DFT results

Formula, Space group, Case, lab value, Theory, Remark, Atomic volume [Å^3/atom]
MoN, "P3m1, #156", -, MoN (P63mc): volume 10.01 Å³/atom (diffraction), r²SCAN, -, 10.0
BaAsO3, Fm-3m, -, -, SevenNet-l3i5 (machine-learned potential), -, 13.7
orthorhombic WO3, "Pbcn, #60", "ε_[100] = +1%, uniaxial", unstrained WO3 (P21/c): volume 13.24 Å³/atom (diffraction), PBEsol, -, 13.7
SiSe2, "Ibam, #72", -, volume 28.25 Å³/atom (diffraction), rVV10, doubtful: it relaxed to a cell whose proportions differ from the given one's by over 8%, 28.1
YxLa1−xB4 (x = 0.5), "P4/mbm, #127", disordered solid solution, -, r²SCAN, -, 10.7
Ti2TaAl3, "Cmmm, #65", -, -, LDA, -, 15.5
Mg5HgSi, "P4/mmm, #123", -, -, r²SCAN, -, 20.7
BeZnSi2As4, "I-4, #82", -, -, r²SCAN, -, 20.2
WCrP2, "Pmc21, #26", -, -, r²SCAN, -, 13.7
TiVCo, Amm2, -, -, r²SCAN, -, 13.2
BaRh2Sn, "R-3m, #166", "ε_[0001] = +1.5%, uniaxial", -, HSE06, -, 25.0
Ba5TiN4F2, "Amm2, #38", -, -, r²SCAN, -, 21.1
NbSe2, "R3m, #160", -, NbSe2 (P-6m2): volume 22.24 Å³/atom (diffraction), rev-vdW-DF2, -, 21.5
YLa3O, "Pm-3m, #221", -, -, PBEsol, -, 26.4
tetragonal BaTiO3, -, -, volume 12.86 Å³/atom (diffraction), r2SCAN+D3(BJ), -, 12.8
LiNbO3-type FeScO3, R3c, -, -, r2SCAN+U, -, 10.9
ordered Zn0.5Cd0.5Se, "Cmmm, #65", -, -, SevenNet-0 (machine-learned potential), -, 28.1
Na2MgCdF6, P21/c, -, -, r²SCAN, -, 12.4
CsNa2Sb, "Pmmn, #59", -, -, r2SCAN+rVV10, -, 38.0
Sr3Pt4Ge2, "C2/m, #12", -, -, r²SCAN, -, 23.3
CuScW2O8, "C2/c, #15", -, -, r²SCAN, -, 11.4
Ca3InO, "Pm-3m, #221", -, -, r²SCAN, -, 23.0
Ta2NbGe2, "P4/mbm, #127", -, -, MACE-MPA-0 (machine-learned potential), -, 16.4
In7N3Sb4, R3, at 6 GPa, -, HSE06, -, 22.7